Computed values

According to PBEsol, Ti₂MoAl (space group Fm-3m) has an atomic volume of 15.5 Å3/atom.
According to r2SCAN, V₂FeGa (space group Ama2) has a site-resolved magnetic moment (Fe) of 2.14 Bohr magnetons.
At the rev-vdW-DF2 level, niobium(III) nitride (NbN) (space group Fm-3m) shows a unit-cell edge length a of 4.406 Å. Measurements on NbN (Fm-3m) find a = 4.388 Å (δ, NaCl type, N-deficient, NbN0.88-NbN0.98).
According to r2SCAN, CoPdRhS₄ (space group Imma) has a L* (CIELAB colour) of 73, a CIELAB a* of 0.00, a CIELAB b* of -2 and a chroma C* of 2.
At the r2SCAN level, InAl₃AsSb₃ (space group Cm) (remark: without LO-TO splitting) shows a maximum zone-center phonon frequency (no LO-TO splitting) of 345 1/cm.
At the r2SCAN level, zinc selenite (ZnSeO₃) (space group P2₁/c) shows a distance to the convex hull of 17 meV/atom, an energy of cohesion of 3.68 eV per atom and a mass per unit volume of 4.48 g/cm³. Experiment gives ZnSeO3 (α) a density of 3.94 g/cm³.
At the r2SCAN level, the (010) surface of Mn3Al2Si3 (space group P-1) (ending in Si over MnAl2) shows a local moment on the manganese atoms nearest the surface of 2.25 Bohr magnetons.
At the r²SCAN+U level, CuBe2F6 (space group C2/c) shows a Be quadrupolar coupling magnitude of 0.205 MHz and a position of the highest-frequency peak in the beryllium NQR spectrum of 0.103 MHz.
At the r²SCAN+rVV10 level, C₂₈H₂₆N₄O₄ (space group P-1) shows an electron effective mass of 5.90 m0.
According to r2SCAN, Pd6PtCu (space group Fm-3m) (remark: the magnetic order is undecided) has a largest atomic magnetic moment of 0.12 Bohr magnetons, a μ_0M of 0.08 T, an unsigned degree of spin polarisation at E_F of 6 % and an energy of the lowest non-ferromagnetic order relative to the ferromagnetic state of 0.0 meV per magnetic atom.
According to r²SCAN + SOC, Pr2BiN (space group P4/nmm) (remark: The undoped crystal's own electrons and holes change the coefficient by 10 μV/K or more up to 10²⁰ per cm³ at 300 K, up to 10²¹ at 600 K and up to 10²¹ at 900 K, and the second set's often at heavier doping and lower temperature too. Those values, of which some even have their sign reversed, hang on the overlap, and on giving electrons and holes the same relaxation time. r2SCAN can close a real gap. In the DFT code and without spin-orbit coupling, HSE06 gives these bands no gap) has a thermoelectric power of the undoped crystal at 300 K of 7 uV/K, a thermoelectric power of the undoped crystal at 600 K of 1 uV/K and a thermoelectric power of the undoped crystal at 900 K of -6 uV/K.
At the r²SCAN+rVV10 level, C₁₃H₁₃ClFNO₆ (space group P2₁) shows a minimum C–H interatomic distance of 1.08 Å, a minimum C–O interatomic distance of 1.21 Å, a minimum O–N interatomic distance of 1.22 Å, a minimum C–F interatomic distance of 1.38 Å, a shortest C–C distance of 1.39 Å and a minimum C–Cl interatomic distance of 1.74 Å.
At the r²SCAN+rVV10 level, Y₆RuBr₁₀ (space group P-1) shows a m_h* (8° from c) of 4.3 m0 and a m_h* at 16° from [1−10] of 7.9 m0.
At the LDA level, NiCu₃Ag₂ (space group P-3m1) shows a DOS near E_F (about ±0.2 eV) of 0.444 states/eV per atom.
At the LDA level, barium carbonate (BaCO₃) (space group Imm2) shows an atomic volume of 15.1 Å3/atom. As measured, BaCO3 (Pnma) has a volume of 15.23 Å³/atom (298 K, diffraction).
According to r2SCAN, CuYTe₂ (space group I-42d) has a mass per unit volume of 5.103 g/cm³, a mean nearest-neighbour distance of 2.710 Å, a unit-cell edge length a of 6.431 Å, a c-axis length of 12.83 Å and a mean bond length between the Y site and its 4 nearest neighbours of 2.955 Å.